## Co2NiGa (P4/mmm, #123)
PBEsol+DMFT results
Sommerfeld coefficient γ: 68.76 mJ/(mol K²)

## VSn2SSe5 (P3m1, #156), same cell size and shape as TaSn2SSe5
PBEsol+DMFT results
Sommerfeld coefficient γ: 44.865 mJ/(mol K²)

## MnFe2Ni (I4/mmm)
PBEsol+DMFT results
Sommerfeld coefficient γ: 60.72 mJ/(mol K²)

## Ta2NbSi2 (P4/mbm, #127)
PBEsol+DMFT results
Sommerfeld coefficient γ: 8.020 mJ/(mol K²)

## V2RhC (11-20) (P6_3/mmc, #194), d_slab = 5.7 Å
PBEsol+DMFT results
Sommerfeld coefficient γ: 13.512 mJ/(mol K²)

## Ni3PtCu4 (P2/m, #10)
PBEsol+DMFT results
Sommerfeld coefficient γ: 28.480 mJ/(mol K²)

## ErFeC2 (Amm2, #38)
PBEsol+DMFT results
Sommerfeld coefficient γ: 11.840 mJ/(mol K²)

## SrNi2As2 (I4/mmm, #139), (100) biaxial strain, ε = -1.5%
PBEsol+DMFT results
Sommerfeld coefficient γ: 6.635 mJ/(mol K²)
lab value: SrNi2As2 (I4/mmm): Sommerfeld coefficient 8.7 mJ/(mol K²) (from 0.7 to 3 K, from the heat capacity, on a single crystal)

## CoAl3 (P63/mmc)
PBEsol+DMFT results
Sommerfeld coefficient γ: 1.864 mJ/(mol K²)

## Ti2SbTe2 (R-3m, #166)
PBEsol+DMFT results
Sommerfeld coefficient γ: 9.570 mJ/(mol K²)

## IrCo8 (001) (I4/mmm, #139), d_slab = 3.5 Å
PBEsol+DMFT results
Sommerfeld coefficient γ: 372.78 mJ/(mol K²)

## ScCo4Au (F-43m)
PBEsol+DMFT results
Sommerfeld coefficient γ: 101.76 mJ/(mol K²)

## epsilon-TiO
PBEsol+DMFT results
Sommerfeld coefficient γ: 0.526 mJ/(mol K²)

## Zr2TiVAs2 (Immm, #71)
PBEsol+DMFT results
Sommerfeld coefficient γ: 8.556 mJ/(mol K²)

## ZnFeSb (P4/nmm, #129), same cell size and shape as CuFeSb
PBEsol+DMFT results
Sommerfeld coefficient γ: 25.194 mJ/(mol K²)

## V5Se4 (I4/m, #87)
PBEsol+DMFT results
Sommerfeld coefficient γ: 24.597 mJ/(mol K²)

## Ir4Pt6Ni2CuAu3 (P1, #1)
PBEsol+DMFT results
Sommerfeld coefficient γ: 49.12 mJ/(mol K²)

## Ta2MoSi2 (P4/mbm, #127)
PBEsol+DMFT results
Sommerfeld coefficient γ: 7.535 mJ/(mol K²)

## TiCo2Ge (Fm-3m)
PBEsol+DMFT results
Sommerfeld coefficient γ: 25.424 mJ/(mol K²)

## CoPtGeSi (Pmc2_1, #26)
PBEsol+DMFT results
Sommerfeld coefficient γ: 2.640 mJ/(mol K²)

## Mg2NiGa3 (Pmm2, #25)
PBEsol+DMFT results
Sommerfeld coefficient γ: 5.484 mJ/(mol K²)

## Co6RuNi (Pmm2, #25)
PBEsol+DMFT results
Sommerfeld coefficient γ: 100.40 mJ/(mol K²)

## FeB (Pnma, #62)
PBEsol+DMFT results
Sommerfeld coefficient γ: 22.30 mJ/(mol K²)
lab value: Sommerfeld coefficient 10.33 mJ/(mol K²)

## V2MoTe6 (C2/m, #12), [010] axis strained uniaxially by -2.25%
PBEsol+DMFT results
Sommerfeld coefficient γ: 11.745 mJ/(mol K²)

## HfTi2Se6 (C2/m, #12), (001) biaxial strain, ε = -0.8%
PBEsol+DMFT results
Sommerfeld coefficient γ: 0.774 mJ/(mol K²)

## RhNi5Cu6 (P2/m), (001) surface, 6.1 Å film
PBEsol+DMFT results
Sommerfeld coefficient γ: 180.7 mJ/(mol K²)

## Pd4AuSn (100) (C2/m, #12), d_slab = 4.2 Å
PBEsol+DMFT results
Sommerfeld coefficient γ: 13.326 mJ/(mol K²)

## Mn2C (P63/mmc)
PBEsol+DMFT results
Sommerfeld coefficient γ: 4.464 mJ/(mol K²)

## TiW3C2N2 (P3m1, #156), same cell size and shape as CrW3C2N2
PBEsol+DMFT results
Sommerfeld coefficient γ: 9.344 mJ/(mol K²)

## CaPtNiSi2 (I-4m2)
PBEsol+DMFT results
Sommerfeld coefficient γ: 7.395 mJ/(mol K²)

## MgVIrZn (F-43m, #216)
PBEsol+DMFT results
Sommerfeld coefficient γ: 1.036 mJ/(mol K²)

## Mg2NiAg (Fm-3m, #225), same cell size and shape as Mg2PtAg
PBEsol+DMFT results
Sommerfeld coefficient γ: 4.936 mJ/(mol K²)